Calculated properties

Within DFT (PBE), Al2GaN3 (Immm) (+2% (001) biaxial strain, out-of-plane dimension fixed) is found to have a static dielectric constant of 37.3.
A Ga substitutional on Ge (Ga_Ge) (site 2 of 6) in ordered Ge0.75Si0.25 (Cm) (on 1 of 24 sublattice sites) was studied in DFT (PBEsol), where its calculated electronic gap between occupied and empty levels equals 0.000 eV.
VTaB2 (P-6m2) was studied in MACE-MPA-0 (machine-learned potential) (remark: without LO-TO splitting), where its maximum zone-center phonon frequency (no LO-TO splitting) equals 665 1/cm.
Within r²SCAN, of the electrons alone, at long wavelengths, VScCa2O6 (R3) is found to have a refractive index of 2.321 and a refractive index anisotropy (Δn) of 0.044.
Within DFT (r2SCAN), NiVReO6 (P42nm) is found to have a V/N of 10.2 Å3/atom.
AuRbBr3 (C2/m) was studied in r²SCAN+rVV10, where its net spin moment equals 0.00 μB per atom.
Within DFT (r2SCAN), Co4Mg3Ge4 (Immm) is found to have a net spin moment of 0.00 μB per atom.
Al2BP3 (I-4m2) (under uniaxial strain of +0.5% in the [100] direction) was studied in DFT (PBEsol), where its lowest ω_opt(Γ) (< 0 if imaginary) equals 118.4 1/cm, its directionally averaged lattice thermal conductivity κ_L at room temperature equals 43.35 W m⁻¹ K⁻¹, its κ_ph(300 K) perpendicular to the c axis equals 48.29 W m⁻¹ K⁻¹ and its Tr(κ_L)/3 at room temperature with zero isotopic mass variance equals 43.69 W m⁻¹ K⁻¹.
Within DFT (PBE), ZrTi2Nb6 (P-3m1) is found to have a net spin moment of 0.00 μB per atom.
Zn3YN3 (P6_3/mmc) was studied in hybrid DFT (HSE06), where its calculated bandgap equals 1.83 eV.
Within HSE06@PBE, double perovskite Ba2MgWO6 (Fm-3m) (at 2.5 GPa) is found to have a calculated minimum direct band gap of 4.794 eV.
Within DFT (r2SCAN), CaLi2GeO4 (I-42m) is found to have a calculated direct band gap of 5.21 eV.
Within PBE+D3(BJ), GeSSe (P3m1) (under uniaxial strain of -0.5% in the [0001] direction) is found to have a bulk modulus B_0 of 40 GPa.
Within DFT (PBE), K2ReI6 (Fm-3m) is found to have a calculated bandgap of 0.80 eV.
Within DFT (r2SCAN), AgTlSe (Pnma) is found to have a static dielectric constant of 43.7.
Within DFT (r2SCAN), LiMgCoH6 (P4/nmm) is found to have a D_calc of 2.48 g/cc and a crystal binding energy relative to isolated atoms of 2.79 eV/atom.
ordered ZnTe0.5S0.5 (P-4m2) was studied in DFT (r2SCAN) (remark: doubtful: it includes the strain energy of another functional's geometry), where its mixing enthalpy with respect to F-43m ZnTe and F-43m ZnS equals 67.98 meV atom⁻¹.
Within r²SCAN+rVV10, ZnK4P2 (R-3m) is found to have a V/N of 33.5 Å3/atom. Measurements on it find a volume of 34.53 Å³/atom (diffraction).
rock salt RbF (Fm-3m) was studied in DFT-LDA, where its V/N equals 20.7 Å3/atom. As measured, it has a volume of 22.43 Å³/atom (diffraction).
Within PBE0@PBE, Nb2Pd3Te8 (Pbam) (remark: doubtful: the step to a band edge, which was taken from another method's bands, may not hold here) is found to have a calculated minimum direct band gap of 1.305 eV.
YInN2 (R-3m) was studied in DFT-LDA, where its harmonic average of the effective mass of holes over crystal directions equals 0.424 m₀.
Within DFT (r2SCAN), TiMoC (P3m1) (remark: doubtful: the cell is unstable against strain in DFT) is found to have a shear modulus (VRH average) of 54.07 GPa, a polycrystalline Young's modulus (Hill) of 150.5 GPa, an elastic tensor component C11 of 420.1 GPa, an elastic tensor component C12 of 165.4 GPa, an elastic tensor component C13 of 118.8 GPa and an elastic tensor component C33 of 439.7 GPa.
CoPO4·H2O (C2/c) was studied in r²SCAN+U, where its maximum on-site magnetic moment equals 3.00 μ_B, its saturation magnetization equals 0.00 T and its lowest energy among non-FM spin configurations, referenced to FM equals -28 meV per magnetic atom.
Within LDA (VWN), ordered Mg0.5Zn0.5S0.5Se0.5 (P3m1) (at p = 6 GPa) is found to have an electron effective mass m* of 0.18 m₀.
Within r²SCAN+U+rVV10, CoCrI4 (P21212) is found to have a V/N of 32.2 Å3/atom.
4H-SiC (+3% (0001) biaxial strain, out-of-plane dimension fixed) was studied in HSE06@PBE, where its calculated bandgap equals 2.98 eV. In experiments on unstrained SiC (4H, P63mc), the band gap is 3.2 eV (scanning tunnelling spectroscopy).
Within Boltzmann equation in PBEsol, CuBe2BS4 (I-42m) (temperature: 300) is found to have an average phonon thermal conductivity at room temperature from Boltzmann transport with the PBEsol functional of 25.02 W m⁻¹ K⁻¹, a lattice thermal conductivity along the least conductive direction at room temperature (BTE, PBEsol) of 24.53 W m⁻¹ K⁻¹, a lattice thermal conductivity anisotropy κ_max/κ_min at room temperature (PBEsol, BTE) of 1.06, an average phonon linewidth-to-frequency ratio at room temperature from the Boltzmann transport equation with PBEsol of 0.7 % and a κ_C/(κ_P + κ_C) at room temperature (PBEsol phonon BTE) of 1 %.
Within hybrid DFT (HSE06), MgAgF3 (R-3c) is found to have a calculated bandgap of 4.28 eV.
MnCd3S4 (P-43m) was studied in PBEsol+DMFT at 600 K, where its relative spectral weight of the magnetic ions at the poorer edge of that gap equals 0.0 %.
Within PBE+D3(BJ), a free-standing 2D crystal of Pd3P2S8 (P-3m1) (3-layer) is found to have a cleaving energy of 0.45 J/m^2.
AgK3Se2 (R-3c) was studied in r²SCAN+rVV10, where its net spin moment equals 0.00 μB per atom.
Within DFT (r2SCAN), half-Heusler ZrCoSb (F-43m) is found to have a V/N of 18.6 Å3/atom.